First-principles data

Rb(H2SeO3)(HSeO3) (P212121)
functional: DFT-r2SCAN
bulk over shear modulus: 1.76
longitudinal sound speed: 3.10 km/s
transverse sound speed: 1.76 km/s
mean sound speed: 1.96 km/s
Debye temperature: 243 K
minimum lattice thermal conductivity: 0.64 W/(m K)

P42/mnm SnO2(100)/P-4m2 InGaP2(100) [zincblende (110)] heterojunction
functional: r2SCAN+rVV10 with HSE06 band edges
valence offset (film less substrate): -3.02 eV
conduction offset (film less substrate): -1.95 eV

manganese (Mn) (P4132)
functional: DFT-r2SCAN
interband ε2 (3 eV): 15
interband ε2 (5 eV): 9.0

Cu2SiSe3 (Cc), (100) biaxial strain, ε∥ = +4.5%, ε⊥ = 0
functional: DFT-PBEsol
onset of strong absorption (10 per μm): 0.899 eV
reflectance at 589 nm: 31.97 %
refractive index at 589 nm: 3.155
extinction coefficient at 589 nm: 1.135
refractive index at 193 nm: 2.092
extinction coefficient at 193 nm: 2.133

CeNiC2 (Amm2)
functional: r2SCAN+D3
lattice constant a: 3.842 Å
lattice constant b: 4.493 Å
lattice constant c: 6.024 Å
observed: a = 3.874, b = 4.546, c = 6.159 Å (orthorhombic Amm2, 293 K, single crystal XRD, on the paper's own axes)

monoclinic sodium antimony disulfide (C2/c), substitutional ytterbium impurity at the sodium site (YbNa)
functional: r2SCAN with HSE06 band edges
remark: further charges may be stable
zero phonon line (electron capture at charge +2): 1.16 eV
relaxation energy (electron capture at charge +2): 0.16 eV
emission peak if radiative (electron capture at charge +2): 1.01 eV
emission width at 300 K (electron capture at charge +2): 0.21 eV

Sc6ZnIn5 (Cmmm)
functional: DFT-r2SCAN
magnetic moment: 0.00 μB per atom

Co5Ni3Pt2 (Amm2)
functional: PBEsol+DMFT
calculated band gap: 0.00 eV

Nb2Mn3Rh (P63/mmc), substitutional ruthenium impurity at the rhodium site (RuRh), 1/6 substitution
functional: DFT (LDA)
density of states within about 0.4 eV of the Fermi level: 1.137 states/eV per atom

CaMo2O(PO4)2 (Pnma)
functional: r2SCAN+U shifted to the HSE06 gap
refractive index at 589 nm (along a): 1.92
refractive index at 589 nm (along b): 1.91
refractive index at 589 nm (along c): 1.88

Mn9Co7 (Pm-3m)
functional: DFT-r2SCAN
colour CIELAB (L*): 76
colour CIELAB (a*): 0.00
colour CIELAB (b*): -3
colour CIELAB (C*): 3

lanthanum selenite (La2(SeO3)3) (Pnma), substitutional hafnium impurity at the lanthanum site (HfLa)
functional: DFT-HSE06
transition level above valence band (+1/-1): 3.00 eV
transition level below conduction band (+1/-1): 2.05 eV
transition level above valence band (-1/-3): 3.98 eV
transition level below conduction band (-1/-3): 1.08 eV

AuAlTe2 (Ibam), positive charge carriers (holes)
functional: HSE06 with spin–orbit coupling
highest power factor over relaxation time (300 K): 3.5 ×10¹⁰ W/(m K² s)
highest power factor over relaxation time (600 K): 10 ×10¹⁰ W/(m K² s)
highest power factor over relaxation time (900 K): 19 ×10¹⁰ W/(m K² s)

ordered Hf0.75Ti0.25O2 (Immm)
functional: HSE06+BSE
binding energy of the lowest direct exciton: 0.721 eV
refractive index at 589 nm with excitons: 2.229

Ti4Mn2Zn3C3 (C2/c)
functional: DFT-r2SCAN
nearest neighbours (Mn–C): 2.04 Å
nearest neighbours (Ti–C): 2.08 Å
nearest neighbours (Zn–Zn): 2.63 Å

Pb2Bi2S3Po2 (P-3m1)
functional: mBEEF
remark: doubtful: it includes the strain energy of another functional's geometry
formation energy: -0.33 eV per atom